* CeMgSn (Pnma): r²SCAN site moments (Ce) 1.35 μB, site moments (Mg) 0.04 μB, site moments (Sn) -0.06 μB [lab value: ordered moment = 1.45 μB (for Ce, 2 K, neutron powder diffraction)]
* NiMnSc2O6 (P21/c): r²SCAN+U site moments (Ni) 1.65 μB, site moments (Mn) 2.65 μB
* WNi$_{2}$Rh$_{6}$ (C2/m): r²SCAN site moments (W) -0.07 μB, site moments (Ni) 0.41 μB
* W4Co2C (Fd-3m): r²SCAN site moments (Co) 0.97 μB